Values from experiment

## U2TeN2 (I4/mmm, Z = 2, diffraction)
Measured results
unit cell volume: 198 Å³, or 19.80 Å³ per atom

## Cs2AgAuCl6 (I4/mmm, Z = 2, diffraction)
Measured results
unit cell volume: 599.7 Å³, or 29.98 Å³ per atom

## Sn3Pd (Cmce, Z = 8, diffraction)
Measured results
unit cell volume: 723.3 Å³, or 22.60 Å³ per atom

## Gd3RuO7 (Pna21, Z = 8, 293 K, diffraction)
Measured results
unit cell volume: 1154 Å³, or 13.12 Å³ per atom

## Ca19In8N7 (cubic, Fm-3m, Z = 4, powder)
Measured results
unit cell volume: 3187 Å³, or 23.44 Å³ per atom

## (NH4)2PtCl6 (K2PtCl6 type, Fm-3m, 68 atoms per cell)
Measured results
unit cell volume: 952.8 Å³, or 14.01 Å³ per atom

## NiMn2O4 (Fd-3m, 56 atoms per cell)
Measured results
unit cell volume: 592.5 Å³, or 10.58 Å³ per atom

## Fe2NiAl (inverse Heusler, Hg2CuTi type, F-43m, 16 atoms per cell, XRD refinement)
Measured results
unit cell volume: 192.9 Å³, or 12.06 Å³ per atom

## FeBPbO4 (Pnma, 28 atoms per cell, 293 K, diffraction)
Measured results
unit cell volume: 347 Å³, or 12.39 Å³ per atom

## CaHI (P4/nmm, Z = 2, diffraction)
Measured results
unit cell volume: 148.2 Å³, or 24.70 Å³ per atom

## La3F3Si3O9 (bastnaesite-related, P-62c, 36 atoms per cell)
Measured results
unit cell volume: 473.4 Å³, or 13.15 Å³ per atom

## Ba4YCu3O9 (Pm-3n, Z = 2, diffraction)
Measured results
unit cell volume: 525 Å³, or 15.44 Å³ per atom

## V2FeO4 (Fd-3m, 56 atoms per cell, diffraction)
Measured results
unit cell volume: 604 Å³, or 10.79 Å³ per atom

## ZnS (zincblende, F-43m, Z = 4, 298 K)
Measured results
unit cell volume: 158.4 Å³, or 19.80 Å³ per atom

## SeF6 (cubic, Im-3m, Z = 2, 193 K)
Measured results
unit cell volume: 214.9 Å³, or 15.35 Å³ per atom

## CaCoAsHO5 (P212121, 36 atoms per cell, 273 K, diffraction)
Measured results
unit cell volume: 398.6 Å³, or 11.07 Å³ per atom